formula  symmetry  theory  vibrational entropy (50 K) [J/(mol K)]  vibrational entropy (100 K) [J/(mol K)]  vibrational entropy (200 K) [J/(mol K)]  vibrational entropy (298 K) [J/(mol K)]  vibrational entropy (600 K) [J/(mol K)]  vibrational entropy (1000 K) [J/(mol K)]  experimental value
Li₅GaS₄  P2₁/m, monoclinic  r2SCAN  16  63  165  246  407  532  -
feldspar-type SrGa₂Si₂O₈  -  r2SCAN  23  72  168  247  426  578  -
BaReH₉  P6₃/mmc, hexagonal  r2SCAN  23  53  100  139  239  341  -
Ba₂ReO₅  Pnma, orthorhombic  r2SCAN  24.8  72.0  151.2  212.0  336.0  434.4  -
Ti5Se4  I4/m  r2SCAN  17.1  73.8  184.5  263.7  414.0  526.5  -
CrFeP  Pnma, orthorhombic  r2SCAN  1.2  10.2  36.9  60.0  107.4  144.6  -
double perovskite Sr₂CeIrO₆  -  r2SCAN  20  70  168  245  403  526  -
Ca2AlWO6  P21/c  r2SCAN+U  7  36  112  179  328  449  -
langasite-type Ba₃Ga₃NbSi₂O₁₄  -  r2SCAN  41  138  324  476  810  1086  -
Tl₂ZrS₃  P2₁/m, monoclinic  r2SCAN+rVV10  52.8  108.6  190.2  245.4  346.2  422.4  -
rock-salt PbTe  -  r2SCAN+rVV10  28.2  57.0  90.0  109.6  144.2  169.8  standard entropy = 110 J/(mol K) (298.15 K, evaluated compilation)
LaRhIn  P-62m  r2SCAN  24.9  62.4  109.5  138.6  190.2  228.3  -
CaGa₂As₂  R3̄m, rhombohedral  r2SCAN  17.0  57.5  125.0  170.5  255.0  318.5  -
Fe₃Co₄Al  P4/mmm, tetragonal  r2SCAN  4.8  36.0  119.2  185.6  316.8  416.8  -
Mg₁₄CdZnO₁₆  Pmmm, orthorhombic  r2SCAN  10  64  275  490  970  1360  -
Sr7Zr(BO3)6  R-3  r2SCAN  58  195  451  650  1088  1459  -
MgMnTeO6  P-31c  r2SCAN+U  4.5  23.4  78.3  132.3  261.0  368.1  -
Y₆MnSi₂S₁₄  P3, trigonal  r2SCAN  48  182  444  637  1012  1300  -
Ba₂TaMoN₅  Cmc2₁, orthorhombic  r2SCAN  26.1  72.9  153.9  217.8  352.8  461.7  -
Ga4SiO8  C2/m  r2SCAN  6  39  122  202  386  541  -
Ca₃ScRhO₆  R3̄c, rhombohedral  r2SCAN  8  43  134  213  382  517  -
double perovskite Sm₂MgIrO₆  -  r2SCAN  14  52  134  205  357  479  -
MgGaF₅  C222₁, orthorhombic  r2SCAN  6.3  30.1  88.9  140.0  248.5  334.6  -
MgCd3O4  Pmmm  r2SCAN  15.2  57.6  140.8  205.6  334.4  433.6  -